| compound | space group | case | theory | result | observed |
|---|---|---|---|---|---|
| MgO2Zn | R-3m, no. 166 | - | r2SCAN+rVV10 | net magnetization 0.00 Bohr magnetons per atom | - |
| Ag3Al4 | R3m, no. 160 | - | r2SCAN | reflectivity (450 nm) 83 %; reflectivity (550 nm) 82 %; reflectivity (633 nm) 80 %; reflectivity (650 nm) 81 % | - |
| BeMgTe2 | P-4m2, no. 115 | - | r2SCAN+rVV10 shifted to the HSE06 gap | real part of the refractive index at 589 nm with the electric field perpendicular to c 2.59; refractive index at 589 nm for light polarized along c 2.60 | - |
| Ag5Ca6Pd | Cmmm, no. 65 | - | r2SCAN | 11 component of the elastic stiffness tensor in Voigt notation 65.7 GPa; 12 component of the elastic stiffness tensor in Voigt notation 26.2 GPa; 13 component of the elastic stiffness tensor in Voigt notation 34.3 GPa; 22 component of the elastic stiffness tensor in Voigt notation 68.2 GPa; 23 component of the elastic stiffness tensor in Voigt notation 33.8 GPa; 33 component of the elastic stiffness tensor in Voigt notation 59.8 GPa | - |
| Cu2O4Zn | I4_1/amd, no. 141 | calculated at 600 K | r2SCAN | frequency at which the normalised accumulated lattice thermal conductivity for 100 nm crystallites reaches 50% 105 cm-1; frequency at which the normalised accumulated lattice thermal conductivity for 100 nm crystallites reaches 90% 254 cm-1 | - |
| AgAlO2 | Pna2_1, no. 33 | (001)-plane biaxial strain: -0.5% | PET-MAD-S 1.6+D3(BJ) (machine-learned potential) | atomic volume 12.6 Å³/atom | unstrained AgAlO2 (Pna21): volume 12.73 Å³/atom (diffraction) |
| Ni3Si2Zn | P6/mmm, no. 191 | - | r2SCAN | electric field gradient Vzz at Ni 3.73 ×10²¹ V/m²; quadrupole asymmetry parameter for nickel 0.26; magnitude of the Ni quadrupole coupling constant 14.6 MHz; maximum nickel nuclear quadrupole resonance (NQR) frequency 7.38 MHz; electric field gradient Vzz at Zn 12.8 ×10²¹ V/m²; quadrupole asymmetry parameter for zinc 0.00 | - |
| MnSi2O5 | C2/c | - | r2SCAN+U | formation energy relative to the convex hull 73 meV atom⁻¹; mass density 4.08 g/cc | - |